When X2-Er2SiO5 (calculated at 300 K) is calculated with r2SCAN meta-GGA, the lattice contribution to the thermal conductivity parallel to a is 3.6 W/m-K, the κ_L,b is 3.9 W/m-K and the κ_L along c is 3.7 W/m-K. As measured, it has a thermal conductivity of 2.7 W/(m K) (polycrystal, 295 K, approximate measured value quoted from Tian 2016). We ran r2SCAN meta-GGA on YAlGe2 (I4/mmm) and found that its imaginary part of the dielectric constant due to interband transitions at 0.5 eV is 37, its imaginary part of the dielectric constant due to interband transitions at 0.75 eV is 39, its imaginary part of the dielectric constant due to interband transitions at 1 eV is 24, its imaginary part of the dielectric constant due to interband transitions at 1.25 eV is 20, its imaginary part of the dielectric constant due to interband transitions at 1.5 eV is 18 and its imaginary part of the dielectric constant due to interband transitions at 2 eV is 24.